## anatase-type ZrO2
DFT-LDA results
remark: without LO-TO splitting
highest phonon wavenumber at q = 0 (without LO–TO splitting): 635 cm⁻¹
lab value: ZrO2 (monoclinic, P21/c): highest zone-centre phonon = 757 cm⁻¹ (highest Raman-active mode, Raman spectroscopy)

## beta-AgI (P63mc), at 4 GPa
GGA-PBEsol results
remark: without LO-TO splitting
highest phonon wavenumber at q = 0 (without LO–TO splitting): 152 cm⁻¹
lab value: AgI (P63mc): highest zone-centre phonon = 112 cm⁻¹ (nanostructure, Raman scattering)

## GaAl2PSb2 (P3m1, #156)
GGA-PBEsol results
remark: without LO-TO splitting
highest phonon wavenumber at q = 0 (without LO–TO splitting): 410 cm⁻¹

## wurtzite MgSe (P63mc)
GGA-PBEsol results
remark: without LO-TO splitting
highest phonon wavenumber at q = 0 (without LO–TO splitting): 289 cm⁻¹

## MgZnTe2 (R3m, #160)
GGA-PBEsol results
remark: without LO-TO splitting
highest phonon wavenumber at q = 0 (without LO–TO splitting): 265 cm⁻¹

## LiGa (Fd-3m, #227), -2% biaxial strain in the (001) plane
GGA-PBE results
remark: without LO-TO splitting
highest phonon wavenumber at q = 0 (without LO–TO splitting): 354 cm⁻¹

## hcp Sc (P63/mmc), -4.5% uniaxial strain along [0001], other dimensions held
GGA-PBEsol results
remark: without LO-TO splitting
highest phonon wavenumber at q = 0 (without LO–TO splitting): 274 cm⁻¹
lab value: unstrained Sc (P63/mmc): highest zone-centre phonon = 230.5 cm⁻¹ (inelastic neutron scattering)

## HgSbAsS4 (P1, #1)
r2SCAN+rVV10 results
remark: without LO-TO splitting
highest phonon wavenumber at q = 0 (without LO–TO splitting): 367 cm⁻¹

## willemite-II Si3N4
GGA-PBEsol results
remark: without LO-TO splitting
highest phonon wavenumber at q = 0 (without LO–TO splitting): 921 cm⁻¹
lab value: Si3N4 (beta, P63/m): highest zone-centre phonon = 1045 cm⁻¹ (ceramic, 300 K, micro-Raman)

## ScNi2Si2 (I4/mmm)
GGA-PBEsol results
remark: without LO-TO splitting
highest phonon wavenumber at q = 0 (without LO–TO splitting): 474 cm⁻¹

## Ta2NbC3 (I4/mmm, #139)
r²SCAN results
remark: without LO-TO splitting
highest phonon wavenumber at q = 0 (without LO–TO splitting): 642 cm⁻¹

## Ca2N (R-3m, #166), +0.75% biaxial strain in the (0001) plane
PET-OMAD-S (machine-learned potential) results
remark: without LO-TO splitting
highest phonon wavenumber at q = 0 (without LO–TO splitting): 396 cm⁻¹

## WTiN (Pmn21, #31)
GGA-PBEsol results
remark: without LO-TO splitting
highest phonon wavenumber at q = 0 (without LO–TO splitting): 631 cm⁻¹

## Na2Be(CN2)2 (Pn-3m)
GGA-PBEsol results
remark: without LO-TO splitting
highest phonon wavenumber at q = 0 (without LO–TO splitting): 2267 cm⁻¹

## zinc-blende CdTe (F-43m), +1% biaxial strain in the (001) plane
GGA-PBEsol results
remark: without LO-TO splitting
highest phonon wavenumber at q = 0 (without LO–TO splitting): 141 cm⁻¹
lab value: unstrained CdTe (F-43m): highest zone-centre phonon = 141 cm⁻¹ (Raman scattering)

## Ba3SrN2F2 (Cm)
r²SCAN results
remark: without LO-TO splitting
highest phonon wavenumber at q = 0 (without LO–TO splitting): 409 cm⁻¹

## Na2SiS3 (Cmc21, #36)
r²SCAN results
remark: without LO-TO splitting
highest phonon wavenumber at q = 0 (without LO–TO splitting): 579 cm⁻¹

## B1 SrS
GGA-PBEsol results
remark: without LO-TO splitting
highest phonon wavenumber at q = 0 (without LO–TO splitting): 185 cm⁻¹
lab value: zone-centre TO phonon = 194 cm⁻¹ (NaCl type)

## TaSi2C3 (P3m1, #156)
PET-OMat-S (machine-learned potential) results
remark: without LO-TO splitting
highest phonon wavenumber at q = 0 (without LO–TO splitting): 806 cm⁻¹

## GeSi7 (R3m, #160)
PET-OMAD-S (machine-learned potential) results
remark: without LO-TO splitting
highest phonon wavenumber at q = 0 (without LO–TO splitting): 498 cm⁻¹

## LiBSiO4 (I-4, #82)
GGA-PBEsol results
remark: without LO-TO splitting
highest phonon wavenumber at q = 0 (without LO–TO splitting): 976 cm⁻¹

## Li2BeF4 (Pnma, #62)
r2SCAN+rVV10 results
remark: without LO-TO splitting
highest phonon wavenumber at q = 0 (without LO–TO splitting): 917 cm⁻¹

## YRh3C (Pm-3m)
GGA-PBEsol results
remark: without LO-TO splitting
highest phonon wavenumber at q = 0 (without LO–TO splitting): 384 cm⁻¹

## WC-type ZrS
optB88-vdW results
remark: without LO-TO splitting
highest phonon wavenumber at q = 0 (without LO–TO splitting): 315 cm⁻¹